Simulation summary

Ba<sub>4</sub>TiP<sub>4</sub> [No. 218], T = 300 K by r2SCAN+rVV10 => lattice thermal conductivity 2.0 W/(m K), isotopically pure lattice thermal conductivity 2.0 W/(m K), lattice thermal conductivity in 100 nm grains 1.1 W/(m K), lattice thermal diffusivity 1.6 mm²/s, isochoric heat capacity 1.23 MJ/(m³ K), heat capacity weighted anharmonic linewidth percent of frequency 2.9
CuAu-ordered Ga2SbAs [P-4m2], at 300 K by r2SCAN+rVV10 => lattice thermal conductivity (a) 28 W/(m K), lattice thermal conductivity (b) 28 W/(m K), lattice thermal conductivity (c) 24 W/(m K)
Rb<sub>3</sub>Fe<sub>2</sub>S<sub>4</sub> [No. 62], T = 300 K by r2SCAN+rVV10 => lattice thermal conductivity (a) 0.79 W/(m K), lattice thermal conductivity (b) 1.0 W/(m K), lattice thermal conductivity (c) 0.78 W/(m K)
SrI<sub>2</sub> [No. 62], T = 300 K by r2SCAN+rVV10 => lattice thermal conductivity (a) 0.86 W/(m K), lattice thermal conductivity (b) 1.0 W/(m K), lattice thermal conductivity (c) 1.1 W/(m K)
Y<sub>3</sub>VO<sub>6</sub> [No. 148], T = 600 K by r2SCAN+U => lattice thermal conductivity 2.6 W/(m K), isotopically pure lattice thermal conductivity 2.6 W/(m K), lattice thermal conductivity in 100 nm grains 2.3 W/(m K), lattice thermal diffusivity 0.91 mm²/s, isochoric heat capacity 2.87 MJ/(m³ K), heat capacity weighted anharmonic linewidth percent of frequency 6.1
ordered Sn<sub>0.5</sub>Ge<sub>0.5</sub>Te [No. 160], T = 300 K by r2SCAN+rVV10 => lattice thermal conductivity (a) 3.0 W/(m K), lattice thermal conductivity (b) 3.0 W/(m K), lattice thermal conductivity (c) 0.82 W/(m K)
MgV<sub>2</sub>O<sub>2</sub>F<sub>8</sub> [No. 12], T = 300 K by r2SCAN+rVV10 => lattice thermal conductivity (b) 3.1 W/(m K)
Ca<sub>3</sub>Mn<sub>2</sub>Ge<sub>3</sub>O<sub>12</sub> [No. 88], T = 300 K by r2SCAN+U => lattice thermal conductivity 3.1 W/(m K), isotopically pure lattice thermal conductivity 3.1 W/(m K), lattice thermal conductivity in 100 nm grains 2.4 W/(m K), lattice thermal diffusivity 1.2 mm²/s, isochoric heat capacity 2.65 MJ/(m³ K), heat capacity weighted anharmonic linewidth percent of frequency 2.1
BaPd<sub>2</sub>O<sub>3</sub> [No. 141], T = 300 K by DFT-r2SCAN => lattice thermal conductivity (a) 3.8 W/(m K), lattice thermal conductivity (b) 3.8 W/(m K), lattice thermal conductivity (c) 3.3 W/(m K)
Hf<sub>2</sub>Si [No. 140], T = 600 K by DFT-r2SCAN (remark: metallic, and in good metals electrons carry most of the heat; by r2SCAN, their part is 32 W/(m K) at 300 K; the lattice part leaves out scattering by electrons, so may be too high) => lattice thermal conductivity (a) 20 W/(m K), lattice thermal conductivity (b) 20 W/(m K), lattice thermal conductivity (c) 22 W/(m K)
SrMoN3 [P1], at 300 K by DFT-r2SCAN => lattice thermal conductivity (a) 6.5 W/(m K), lattice thermal conductivity (b) 4.3 W/(m K), lattice thermal conductivity (c) 4.1 W/(m K)
YS<sub>2</sub> [No. 14], T = 300 K by DFT-r2SCAN => lattice thermal conductivity 2.9 W/(m K), isotopically pure lattice thermal conductivity 2.9 W/(m K), lattice thermal conductivity in 100 nm grains 2.3 W/(m K), lattice thermal diffusivity 1.5 mm²/s, isochoric heat capacity 1.87 MJ/(m³ K), heat capacity weighted anharmonic linewidth percent of frequency 1.8
Au<sub>2</sub>Se [No. 129], T = 300 K by r2SCAN+rVV10 => lattice thermal conductivity (a) 1.9 W/(m K), lattice thermal conductivity (b) 1.9 W/(m K), lattice thermal conductivity (c) 0.60 W/(m K)
ordered BaSe<sub>0.25</sub>S<sub>0.75</sub> [No. 65], T = 600 K by r2SCAN+rVV10 => lattice thermal conductivity (a) 2.5 W/(m K), lattice thermal conductivity (b) 2.3 W/(m K), lattice thermal conductivity (c) 2.8 W/(m K)
Ba<sub>5</sub>In<sub>4</sub>Te<sub>4</sub>S<sub>7</sub> [No. 44], T = 300 K by r2SCAN+rVV10 => lattice thermal conductivity 1.4 W/(m K), isotopically pure lattice thermal conductivity 1.4 W/(m K), lattice thermal conductivity in 100 nm grains 1.1 W/(m K), lattice thermal diffusivity 1.1 mm²/s, isochoric heat capacity 1.25 MJ/(m³ K), heat capacity weighted anharmonic linewidth percent of frequency 1.9
DyP<sub>5</sub> [No. 11], T = 600 K by DFT-r2SCAN => lattice thermal conductivity (a) 3.0 W/(m K), lattice thermal conductivity (b) 4.4 W/(m K), lattice thermal conductivity (c) 3.8 W/(m K)
Cu11V6O26 [P-1], at 600 K by DFT-r2SCAN => lattice thermal conductivity 1.4 W/(m K), isotopically pure lattice thermal conductivity 1.4 W/(m K), lattice thermal conductivity in 100 nm grains 1.3 W/(m K), lattice thermal diffusivity 0.42 mm²/s, isochoric heat capacity 3.34 MJ/(m³ K), heat capacity weighted anharmonic linewidth percent of frequency 7.7
SrPdPt<sub>2</sub>O<sub>6</sub> [No. 65], T = 300 K by DFT-r2SCAN => lattice thermal conductivity 39 W/(m K), isotopically pure lattice thermal conductivity 40 W/(m K), lattice thermal conductivity in 100 nm grains 17 W/(m K), lattice thermal diffusivity 15 mm²/s, isochoric heat capacity 2.53 MJ/(m³ K), heat capacity weighted anharmonic linewidth percent of frequency 0.46
ScFe<sub>2</sub>Si<sub>2</sub> [No. 57], T = 600 K by DFT-r2SCAN => lattice thermal conductivity (a) 6.3 W/(m K), lattice thermal conductivity (b) 7.0 W/(m K), lattice thermal conductivity (c) 9.3 W/(m K)
Cu<sub>2</sub>CdSiSe<sub>2</sub>S<sub>2</sub> [No. 42], T = 300 K by DFT-r2SCAN => lattice thermal conductivity 3.4 W/(m K), isotopically pure lattice thermal conductivity 3.4 W/(m K), lattice thermal conductivity in 100 nm grains 1.7 W/(m K), lattice thermal diffusivity 1.8 mm²/s, isochoric heat capacity 1.83 MJ/(m³ K), heat capacity weighted anharmonic linewidth percent of frequency 2.9
Sc<sub>2</sub>Te<sub>3</sub> [No. 163], T = 300 K by r2SCAN+rVV10 => lattice thermal conductivity (a) 3.6 W/(m K), lattice thermal conductivity (b) 3.6 W/(m K), lattice thermal conductivity (c) 2.9 W/(m K)
CrSnIrO6 [P42nm], at 300 K by r2SCAN+U => lattice thermal conductivity 33 W/(m K), isotopically pure lattice thermal conductivity 33 W/(m K), lattice thermal conductivity in 100 nm grains 14 W/(m K), lattice thermal diffusivity 12 mm²/s, isochoric heat capacity 2.73 MJ/(m³ K), heat capacity weighted anharmonic linewidth percent of frequency 0.62
phenakite-type Li<sub>2</sub>SeO<sub>4</sub>, T = 600 K by DFT-r2SCAN => lattice thermal conductivity 2.2 W/(m K), isotopically pure lattice thermal conductivity 2.2 W/(m K), lattice thermal conductivity in 100 nm grains 1.9 W/(m K), lattice thermal diffusivity 0.72 mm²/s, isochoric heat capacity 2.98 MJ/(m³ K), heat capacity weighted anharmonic linewidth percent of frequency 5.8
LuNiO<sub>3</sub> [No. 14], T = 600 K by r2SCAN+U => lattice thermal conductivity (a) 2.9 W/(m K), lattice thermal conductivity (b) 3.4 W/(m K), lattice thermal conductivity (c) 3.0 W/(m K)
Na<sub>3</sub>ScBr<sub>6</sub> [No. 163], T = 300 K by r2SCAN+rVV10 => lattice thermal conductivity (a) 0.50 W/(m K), lattice thermal conductivity (b) 0.50 W/(m K), lattice thermal conductivity (c) 0.64 W/(m K)
CuPdO<sub>2</sub> [No. 53], T = 600 K by DFT-r2SCAN => lattice thermal conductivity 25 W/(m K), isotopically pure lattice thermal conductivity 25 W/(m K), lattice thermal conductivity in 100 nm grains 14 W/(m K), lattice thermal diffusivity 7.4 mm²/s, isochoric heat capacity 3.34 MJ/(m³ K), heat capacity weighted anharmonic linewidth percent of frequency 1.4
Li4PbO4 [Cmcm], at 300 K by DFT-r2SCAN => lattice thermal conductivity (a) 7.9 W/(m K), lattice thermal conductivity (b) 6.0 W/(m K), lattice thermal conductivity (c) 9.9 W/(m K)
La<sub>3</sub>AlCrS<sub>7</sub> [No. 4], T = 300 K by DFT-r2SCAN => lattice thermal conductivity (a) 0.86 W/(m K), lattice thermal conductivity (b) 1.1 W/(m K), lattice thermal conductivity (c) 0.98 W/(m K)
GaS [No. 187], T = 300 K by r2SCAN+rVV10 => lattice thermal conductivity (a) 41 W/(m K), lattice thermal conductivity (b) 41 W/(m K), lattice thermal conductivity (c) 2.3 W/(m K); vs lab value: GaS (P63/mmc): thermal conductivity 10 W/(m K) (single crystal, in the basal plane, 295 K, steady-state heat flow)
M′-type NdTaO<sub>4</sub>, T = 300 K by DFT-r2SCAN => lattice thermal conductivity 7.1 W/(m K), isotopically pure lattice thermal conductivity 7.1 W/(m K), lattice thermal conductivity in 100 nm grains 4.7 W/(m K), lattice thermal diffusivity 3.0 mm²/s, isochoric heat capacity 2.40 MJ/(m³ K), heat capacity weighted anharmonic linewidth percent of frequency 1.8
F1 Mo1 O4 Tb1 [P2₁/c], T = 600 K by DFT-r2SCAN => lattice thermal conductivity 1.5 W/(m K), isotopically pure lattice thermal conductivity 1.5 W/(m K), lattice thermal conductivity in 100 nm grains 1.3 W/(m K), lattice thermal diffusivity 0.54 mm²/s, isochoric heat capacity 2.70 MJ/(m³ K), heat capacity weighted anharmonic linewidth percent of frequency 6.8
Gd(SO<sub>4</sub>)(OH) [No. 14], T = 300 K by DFT-r2SCAN => lattice thermal conductivity 2.3 W/(m K), isotopically pure lattice thermal conductivity 2.3 W/(m K), lattice thermal conductivity in 100 nm grains 1.9 W/(m K), lattice thermal diffusivity 0.96 mm²/s, isochoric heat capacity 2.37 MJ/(m³ K)